C₂₆H₃₁NO₄ (space group P1, #1) by r²SCAN+rVV10 → electron DOS mass mde 7.4 m_e, 300 K effective density of conduction-band states NC 5e+20 cm⁻³, energy separation between the two lowest conduction bands 0.03 eV, effective hole mass for density of states calculations 18 m_e, effective density of states in the valence band at 300 K 1.9e+21 cm⁻³, VB1–VB2 splitting 0.20 eV
tetragonal Sn(110)/trigonal PtS₂(0001) interface by r²SCAN+rVV10 → minimum interfacial distance 2.87 Å, interface dipole potential step ΔV -0.80 eV
MgZnSiO₄ (space group Pnma, #62) by a hybrid's calculation of manganese's light (HSE06 ΔSCF on r²SCAN+U's structure, scaled to measurement) → luminescence energy of divalent manganese 1.93 eV
anti-bixbyite trimagnesium dinitride, oxygen at the nitrogen position (O(N)), Wyckoff position 24d at (0.28, 0, 0.25) by r²SCAN with HSE06 band edges (remark: further charges may be stable) → (+/0) defect level above the top of the valence band 2.72 eV, (+/0) defect level below the bottom of the conduction band 0.03 eV
AgUF₆ (space group R3̄, #148) by r²SCAN+U → μ_U 0.89 μ_B
Zr₂TiRh₉ (space group P3̄m1, #164) by GAM → V/N 15 Å³/atom
La₆RuIr₂Cl₃ (space group C2/m, #12) by r²SCAN+rVV10 → imaginary part of the dielectric constant due to interband transitions at 0.5 eV 20, imaginary part of the dielectric constant due to interband transitions at 0.75 eV 22, imaginary part of the dielectric constant due to interband transitions at 1 eV 12, imaginary part of the dielectric constant due to interband transitions at 1.25 eV 5.8, imaginary part of the dielectric constant due to interband transitions at 1.5 eV 6.3, imaginary part of the dielectric constant due to interband transitions at 2 eV 8.9
YCu₉Ga₂ (space group I4₁/amd, #141) by r²SCAN → avg. Bader vol. (Y) 15.4 Å3, avg. Bader vol. (Cu) 13.4 Å3, avg. Bader vol. (Ga) 13.5 Å3
BaAu₁₁In (space group C2/m, #12) by r²SCAN → avg. Bader vol. (Ba) 23.7 Å3, avg. Bader vol. (Au) 20.2 Å3, avg. Bader vol. (In) 15.5 Å3
Pd3Te2 (space group R32) by r²SCAN → imaginary part of the dielectric constant due to interband transitions at 0.5 eV 28, imaginary part of the dielectric constant due to interband transitions at 0.75 eV 48, imaginary part of the dielectric constant due to interband transitions at 1 eV 44, imaginary part of the dielectric constant due to interband transitions at 1.25 eV 32, imaginary part of the dielectric constant due to interband transitions at 1.5 eV 20, imaginary part of the dielectric constant due to interband transitions at 2 eV 16
CdP4 (space group P21/c) by r²SCAN+SOC (remark: The undoped crystal's own electrons and holes change the coefficient by 10 μV/K or more up to 10¹⁹ per cm³ at 900 K, and the second set's often at heavier doping and lower temperature too. Those values hang on the gap, and on giving electrons and holes the same relaxation time. r2SCAN usually makes a gap too narrow. HSE06 gives these bands a gap of 1.03 eV) → undoped electrical conductivity over relaxation time at 300 K 1e-05 ×10¹⁸ per Ω m s, undoped electrical conductivity over relaxation time at 600 K 0.012 ×10¹⁸ per Ω m s, undoped electrical conductivity over relaxation time at 900 K 0.17 ×10¹⁸ per Ω m s
PbCu₂O₃ (space group Cmmm, #65) by DFT-LDA → electronic DOS in a window of about ±0.2 eV centered on the Fermi energy 0.334 states/eV per atom
Ba₅Sr₂Au₄ (space group C2/m, #12) by r²SCAN → magnetic polarization J 0.009 T, DOS spin polarization at EF 6 %
Ba₂MoO₄ (space group Immm, #71) by r²SCAN+U → electric field gradient Vzz at Ba -2.33 ×10²¹ V/m², η of the EFG at Ba 0.18, magnitude of the Ba quadrupole coupling constant 13.3 MHz, highest-frequency Ba NQR line 6.68 MHz, electric field gradient Vzz at Mo 4.25 ×10²¹ V/m², η of the EFG at Mo 0.91
tellurium disulfide (space group R3̄m, #166) by DD-r²SCANH with spin-orbit coupling → calculated bandgap 0.7 eV
InₓGa₁₋ₓP (x = 0.3125)/In₀.₀₆₂₅Al₀.₁₈₇₅Ga₀.₇₅As heterostructure grown on GaAs(001) by HSE06+SOC → conduction band lineup (In₀.₀₆₂₅Al₀.₁₈₇₅Ga₀.₇₅As measured from In₀.₃₁₂₅Ga₀.₆₈₇₅P) -0.176 eV, valence band lineup (In₀.₃₁₂₅Ga₀.₆₈₇₅P measured from In₀.₀₆₂₅Al₀.₁₈₇₅Ga₀.₇₅As) -0.328 eV, calculated Eg(In₀.₃₁₂₅Ga₀.₆₈₇₅P) 1.960 eV, calculated Eg(In₀.₀₆₂₅Al₀.₁₈₇₅Ga₀.₇₅As) 1.456 eV
Ti₃ZrS₃Se₅ (space group Cm, #8) by r²SCAN+D3(BJ) → calculated bandgap 0.0 eV
CsNiH (space group Cmcm, #63), lattice fixed to that of FrNiH by HSE → lowest zone-center optical phonon frequency (negative if imaginary) 31.18 1/cm
Zr3Pt4Sb4 (space group I-42m) by r²SCAN → cell parameter a 6.382 Å, lattice parameter c 12.54 Å, ρ 10.02 g/cm3, average nearest-neighbor distance 2.714 Å
Dy₃SnC (space group Pm3̄m, #221) by r²SCAN → K0 90 GPa
NaNiPaTe₃ (space group P2₁/m, #11) by r²SCAN+rVV10 → net spin moment 0.0 μ_B/atom
Ca₂ScTcO₆ (space group P2₁/c, #14) by r²SCAN → magnitude of the Sc quadrupole coupling constant 7.12 MHz, highest-frequency Sc NQR line 1.40 MHz, electric field gradient Vzz at Tc -9.34 ×10²¹ V/m², η of the EFG at Tc 0.15, magnitude of the Tc quadrupole coupling constant 29.1 MHz, highest-frequency Tc NQR line 4.85 MHz
K3Na2NpO6 (space group C2/m) by r²SCAN → O 2p electron count per atom (filled states) 4.8, O 2p-band center vs. VBM (occupied states) -1.47 eV
CsOsRhP₂ (space group I4̄m2, #119) by r²SCAN → DOS(EF) (with SOC) 0.26 per eV per atom